Values from experiment

As measured, MnBr2 (CdCl2 type, R-3m, 9 atoms per cell, with about 0.01 mol% LiBr, hexagonal axes, X-ray powder diffraction) is found to have a unit cell volume of 244.7 Å³.
PdH (Fm-3m, 8 atoms per cell, powder, 77 K) was studied experimentally, and its unit cell volume equals 68.42 Å³.
CdI2 (P3m1, Z = 13, diffraction) was studied experimentally, and its unit cell volume equals 1383 Å³.
As measured, PRu2 (Pnma, Z = 4, diffraction) is found to have a unit cell volume of 157.1 Å³.
CaPd3O4 (Pm-3n, Z = 2, diffraction) was studied experimentally, and its unit cell volume equals 189.8 Å³.
PrO2 (fluorite, Fm-3m, Z = 4) was studied experimentally, and its unit cell volume equals 156.9 Å³.
As measured, Pt (fcc, Fm-3m, 4 atoms per cell, 298 K) is found to have a unit cell volume of 59.32 Å³.
Rb2TcF6 (P-3m1, Z = 1, 200 K, diffraction) was studied experimentally, and its unit cell volume equals 145.9 Å³.
As measured, FeCl2 (lawrencite, R-3m, hexagonal axes, 9 atoms per cell) is found to have a unit cell volume of 194.2 Å³.
C11H6ClO3P (P-1, 44 atoms per cell, 143 K, diffraction) was studied experimentally, and its unit cell volume equals 505 Å³.
As measured, DyCrO3 (Pnma, 20 atoms per cell, diffraction) is found to have a unit cell volume of 219.4 Å³.
LiOsO3 (centrosymmetric R-3c, R-3c, hexagonal axes, Z = 6, 300 K, neutron diffraction) was studied experimentally, and its unit cell volume equals 294.4 Å³.
As measured, NpCl4 (I41/amd, Z = 4, diffraction) is found to have a unit cell volume of 507.5 Å³.
SmO (rock salt, Fm-3m, 8 atoms per cell, phase prepared at high pressure) was studied experimentally, and its unit cell volume equals 120.8 Å³.
As measured, AlTlF4 (P4/mmm, 6 atoms per cell, diffraction) is found to have a unit cell volume of 83.24 Å³.
Ba10(PO4)6S (apatite, P-3, 41 atoms per cell) was studied experimentally, and its unit cell volume equals 697.1 Å³.
As measured, SmScO3 (orthorhombic perovskite, Pnma, Z = 4, Pnma setting, powder X-ray diffraction) is found to have a unit cell volume of 253.5 Å³.
As measured, Sr2RuO4 (I4/mmm, Z = 2, 300 K, neutron powder diffraction) is found to have a unit cell volume of 190.9 Å³.
As measured, Cs3CoBr5 (I4/mcm, Z = 4, diffraction) is found to have a unit cell volume of 1346 Å³.
Gd2SnS5 (Pbam, 16 atoms per cell, 293 K, diffraction) was studied experimentally, and its unit cell volume equals 333.7 Å³.
As measured, C10H7Br5O2 (Cc, Z = 4, 90 K, diffraction) is found to have a unit cell volume of 1372 Å³.
DyB2C2 (P4/mbm, 10 atoms per cell, diffraction) was studied experimentally, and its unit cell volume equals 101.6 Å³.
As measured, AsSe (P21/c, 32 atoms per cell, diffraction) is found to have a unit cell volume of 852 Å³.
Pr2Te2O7 (Fd-3m, Z = 8, diffraction) was studied experimentally, and its unit cell volume equals 1215 Å³.